Calculated properties

1. tetragonal Al8NiFe4 [I4/mmm, No. 139]: PBEsol, harmonic, at constant volume harmonic heat capacity at 298 K by PBEsol 276 J/(mol K)
2. tetragonal Sn2Si [I41/amd, No. 141]: DFT (PBEsol) mean linear thermal expansion coefficient at 300 K 16.51 10⁻⁶/K, mean Grüneisen parameter at 300 K 1.855, heat capacity at constant pressure at 300 K 74.73 J/(mol K), entropy at 298.15 K 125.25 J/(mol K)
3. fcc copper (Cu), pressurized to 4.5 GPa: PET-OMAD-S (machine-learned potential) mean linear thermal expansion coefficient at 300 K 14.20 10⁻⁶/K, mean Grüneisen parameter at 300 K 2.105, heat capacity at constant pressure at 300 K 23.95 J/(mol K), entropy at 298.15 K 30.41 J/(mol K); vs lab value: Cu (Fm-3m) at ambient pressure: standard entropy 33.2 J/(mol K) (298.15 K, evaluated compilation); Cu (fcc, Fm-3m) at ambient pressure: linear thermal expansion coefficient 16.7 10⁻⁶/K (293 K), Grüneisen parameter 2.02 (298 K), heat capacity 24.8 J/(mol K) (293 K)
4. cubic RuTaSb [F-43m, No. 216], element: Sb: PBEsol, harmonic ratio of the lowest phonon gap's upper edge to its lower (1 if there is no gap) by PBEsol 1.04, zero-point energy by PBEsol 31.7 meV per atom, vibrational entropy at 298 K by PBEsol 96.9 J/(mol K), mean frequency of Sb's vibrations by PBEsol 165 cm⁻¹, mean force constant of Sb by PBEsol 214 N/m, root-mean-square displacement of Sb along one axis at 0 K by PBEsol 0.0311 Å